{"compound": "triclinic Hf3ZrO8", "space_group": "P-1", "method": "r²SCAN", "vibrational entropy at 50 K [J/(mol K)]": 12, "vibrational entropy at 100 K [J/(mol K)]": 49, "vibrational entropy at 200 K [J/(mol K)]": 139, "vibrational entropy at 298 K [J/(mol K)]": 220, "vibrational entropy at 600 K [J/(mol K)]": 397, "vibrational entropy at 1000 K [J/(mol K)]": 542}
{"compound": "orthorhombic Gd2Mo3O12", "method": "r²SCAN", "vibrational entropy at 50 K [J/(mol K)]": 42, "vibrational entropy at 100 K [J/(mol K)]": 128, "vibrational entropy at 200 K [J/(mol K)]": 280, "vibrational entropy at 298 K [J/(mol K)]": 398, "vibrational entropy at 600 K [J/(mol K)]": 646, "vibrational entropy at 1000 K [J/(mol K)]": 850}
{"compound": "orthorhombic YVS3", "space_group": "Pnma", "method": "r²SCAN", "vibrational entropy at 50 K [J/(mol K)]": 10.5, "vibrational entropy at 100 K [J/(mol K)]": 39.0, "vibrational entropy at 200 K [J/(mol K)]": 97.0, "vibrational entropy at 298 K [J/(mol K)]": 140.0, "vibrational entropy at 600 K [J/(mol K)]": 222.5, "vibrational entropy at 1000 K [J/(mol K)]": 285.5}
{"compound": "orthorhombic Ca2ZrSe4", "space_group": "Pbam", "method": "r²SCAN+rVV10", "vibrational entropy at 50 K [J/(mol K)]": 32.2, "vibrational entropy at 100 K [J/(mol K)]": 95.2, "vibrational entropy at 200 K [J/(mol K)]": 193.9, "vibrational entropy at 298 K [J/(mol K)]": 259.0, "vibrational entropy at 600 K [J/(mol K)]": 378.0, "vibrational entropy at 1000 K [J/(mol K)]": 466.9}
{"compound": "Cs2Hg3Ge2S8", "space_group": "P-1", "method": "r²SCAN+rVV10", "vibrational entropy at 50 K [J/(mol K)]": 134, "vibrational entropy at 100 K [J/(mol K)]": 268, "vibrational entropy at 200 K [J/(mol K)]": 462, "vibrational entropy at 298 K [J/(mol K)]": 596, "vibrational entropy at 600 K [J/(mol K)]": 844, "vibrational entropy at 1000 K [J/(mol K)]": 1034}
{"compound": "monoclinic MnOF2", "space_group": "P21/c", "method": "r²SCAN+U", "vibrational entropy at 50 K [J/(mol K)]": 9.2, "vibrational entropy at 100 K [J/(mol K)]": 31.2, "vibrational entropy at 200 K [J/(mol K)]": 73.2, "vibrational entropy at 298 K [J/(mol K)]": 104.8, "vibrational entropy at 600 K [J/(mol K)]": 168.0, "vibrational entropy at 1000 K [J/(mol K)]": 217.2}
{"compound": "orthorhombic ScOCl", "space_group": "Pmmn", "method": "r²SCAN+rVV10", "vibrational entropy at 50 K [J/(mol K)]": 6.0, "vibrational entropy at 100 K [J/(mol K)]": 18.9, "vibrational entropy at 200 K [J/(mol K)]": 46.2, "vibrational entropy at 298 K [J/(mol K)]": 68.7, "vibrational entropy at 600 K [J/(mol K)]": 115.5, "vibrational entropy at 1000 K [J/(mol K)]": 152.4}
{"compound": "hR24-WB3", "method": "r²SCAN", "vibrational entropy at 50 K [J/(mol K)]": 1.6, "vibrational entropy at 100 K [J/(mol K)]": 8.8, "vibrational entropy at 200 K [J/(mol K)]": 27.6, "vibrational entropy at 298 K [J/(mol K)]": 46.8, "vibrational entropy at 600 K [J/(mol K)]": 97.2, "vibrational entropy at 1000 K [J/(mol K)]": 142.8}
{"compound": "orthorhombic ErSeI", "space_group": "Pmmn", "method": "r²SCAN+rVV10", "vibrational entropy at 50 K [J/(mol K)]": 26.4, "vibrational entropy at 100 K [J/(mol K)]": 60.6, "vibrational entropy at 200 K [J/(mol K)]": 106.2, "vibrational entropy at 298 K [J/(mol K)]": 135.0, "vibrational entropy at 600 K [J/(mol K)]": 186.6, "vibrational entropy at 1000 K [J/(mol K)]": 224.7}
{"compound": "rhombohedral PdO2", "space_group": "R-3m", "method": "r²SCAN+rVV10", "vibrational entropy at 50 K [J/(mol K)]": 3.0, "vibrational entropy at 100 K [J/(mol K)]": 9.6, "vibrational entropy at 200 K [J/(mol K)]": 26.7, "vibrational entropy at 298 K [J/(mol K)]": 44.7, "vibrational entropy at 600 K [J/(mol K)]": 87.6, "vibrational entropy at 1000 K [J/(mol K)]": 123.6}
{"compound": "tetragonal Hf2FePtSb2", "space_group": "I-42d", "method": "r²SCAN", "vibrational entropy at 50 K [J/(mol K)]": 19.2, "vibrational entropy at 100 K [J/(mol K)]": 69.6, "vibrational entropy at 200 K [J/(mol K)]": 151.8, "vibrational entropy at 298 K [J/(mol K)]": 207.0, "vibrational entropy at 600 K [J/(mol K)]": 309.0, "vibrational entropy at 1000 K [J/(mol K)]": 384.6}
{"compound": "hexagonal K2CaSi2O5(CO3)", "space_group": "P6322", "method": "r²SCAN", "vibrational entropy at 50 K [J/(mol K)]": 20, "vibrational entropy at 100 K [J/(mol K)]": 76, "vibrational entropy at 200 K [J/(mol K)]": 186, "vibrational entropy at 298 K [J/(mol K)]": 272, "vibrational entropy at 600 K [J/(mol K)]": 462, "vibrational entropy at 1000 K [J/(mol K)]": 623}
{"compound": "monoclinic MnSb2S4", "space_group": "C2/m", "method": "r²SCAN+rVV10", "vibrational entropy at 50 K [J/(mol K)]": 32.2, "vibrational entropy at 100 K [J/(mol K)]": 87.5, "vibrational entropy at 200 K [J/(mol K)]": 178.5, "vibrational entropy at 298 K [J/(mol K)]": 241.5, "vibrational entropy at 600 K [J/(mol K)]": 359.1, "vibrational entropy at 1000 K [J/(mol K)]": 447.3}
{"compound": "aluminate sodalite Sr4Al6O12S", "method": "r²SCAN", "vibrational entropy at 50 K [J/(mol K)]": 48, "vibrational entropy at 100 K [J/(mol K)]": 143, "vibrational entropy at 200 K [J/(mol K)]": 320, "vibrational entropy at 298 K [J/(mol K)]": 469, "vibrational entropy at 600 K [J/(mol K)]": 798, "vibrational entropy at 1000 K [J/(mol K)]": 1072}
{"compound": "triclinic Ba5Ti2N6", "space_group": "P-1", "method": "r²SCAN", "vibrational entropy at 50 K [J/(mol K)]": 51, "vibrational entropy at 100 K [J/(mol K)]": 136, "vibrational entropy at 200 K [J/(mol K)]": 274, "vibrational entropy at 298 K [J/(mol K)]": 377, "vibrational entropy at 600 K [J/(mol K)]": 581, "vibrational entropy at 1000 K [J/(mol K)]": 742}
{"compound": "cubic La3Sb5O12", "space_group": "I-43m", "method": "r²SCAN", "vibrational entropy at 50 K [J/(mol K)]": 52, "vibrational entropy at 100 K [J/(mol K)]": 158, "vibrational entropy at 200 K [J/(mol K)]": 354, "vibrational entropy at 298 K [J/(mol K)]": 506, "vibrational entropy at 600 K [J/(mol K)]": 818, "vibrational entropy at 1000 K [J/(mol K)]": 1064}
{"compound": "orthorhombic Bi2Ga2Al2O9", "space_group": "Pbam", "method": "r²SCAN", "vibrational entropy at 50 K [J/(mol K)]": 22, "vibrational entropy at 100 K [J/(mol K)]": 74, "vibrational entropy at 200 K [J/(mol K)]": 184, "vibrational entropy at 298 K [J/(mol K)]": 284, "vibrational entropy at 600 K [J/(mol K)]": 502, "vibrational entropy at 1000 K [J/(mol K)]": 684}
{"compound": "SrIn2", "space_group": "P63/mmc", "method": "r²SCAN", "vibrational entropy at 50 K [J/(mol K)]": 22.2, "vibrational entropy at 100 K [J/(mol K)]": 58.5, "vibrational entropy at 200 K [J/(mol K)]": 105.3, "vibrational entropy at 298 K [J/(mol K)]": 134.1, "vibrational entropy at 600 K [J/(mol K)]": 185.7, "vibrational entropy at 1000 K [J/(mol K)]": 223.8}
{"compound": "hexagonal CsVBr3", "space_group": "P63/mmc", "method": "r²SCAN+U+rVV10", "vibrational entropy at 50 K [J/(mol K)]": 45.0, "vibrational entropy at 100 K [J/(mol K)]": 101.5, "vibrational entropy at 200 K [J/(mol K)]": 176.5, "vibrational entropy at 298 K [J/(mol K)]": 224.0, "vibrational entropy at 600 K [J/(mol K)]": 309.5, "vibrational entropy at 1000 K [J/(mol K)]": 373.0}
{"compound": "AgCrHfS4", "space_group": "Cm", "method": "r²SCAN", "vibrational entropy at 50 K [J/(mol K)]": 33.6, "vibrational entropy at 100 K [J/(mol K)]": 80.5, "vibrational entropy at 200 K [J/(mol K)]": 163.8, "vibrational entropy at 298 K [J/(mol K)]": 224.7, "vibrational entropy at 600 K [J/(mol K)]": 340.9, "vibrational entropy at 1000 K [J/(mol K)]": 428.4}
{"compound": "γ′-V2O5", "method": "r²SCAN", "vibrational entropy at 50 K [J/(mol K)]": 11.9, "vibrational entropy at 100 K [J/(mol K)]": 37.1, "vibrational entropy at 200 K [J/(mol K)]": 90.3, "vibrational entropy at 298 K [J/(mol K)]": 135.1, "vibrational entropy at 600 K [J/(mol K)]": 235.2, "vibrational entropy at 1000 K [J/(mol K)]": 317.8, "lab value": "V2O5 (Pmmn): standard entropy 131 J/(mol K) (298.15 K, evaluated compilation)"}
{"compound": "orthorhombic LaTaON2", "space_group": "Pmc21", "method": "r²SCAN", "vibrational entropy at 50 K [J/(mol K)]": 10.5, "vibrational entropy at 100 K [J/(mol K)]": 34.0, "vibrational entropy at 200 K [J/(mol K)]": 79.5, "vibrational entropy at 298 K [J/(mol K)]": 115.5, "vibrational entropy at 600 K [J/(mol K)]": 191.5, "vibrational entropy at 1000 K [J/(mol K)]": 252.5}
{"compound": "rhombohedral double perovskite Sr2CrOsO6", "method": "r²SCAN+U", "vibrational entropy at 50 K [J/(mol K)]": 13, "vibrational entropy at 100 K [J/(mol K)]": 55, "vibrational entropy at 200 K [J/(mol K)]": 142, "vibrational entropy at 298 K [J/(mol K)]": 214, "vibrational entropy at 600 K [J/(mol K)]": 367, "vibrational entropy at 1000 K [J/(mol K)]": 489}
{"compound": "cubic SrZr3O4F6", "space_group": "Fm-3m", "method": "r²SCAN", "vibrational entropy at 50 K [J/(mol K)]": 15, "vibrational entropy at 100 K [J/(mol K)]": 63, "vibrational entropy at 200 K [J/(mol K)]": 181, "vibrational entropy at 298 K [J/(mol K)]": 281, "vibrational entropy at 600 K [J/(mol K)]": 497, "vibrational entropy at 1000 K [J/(mol K)]": 669}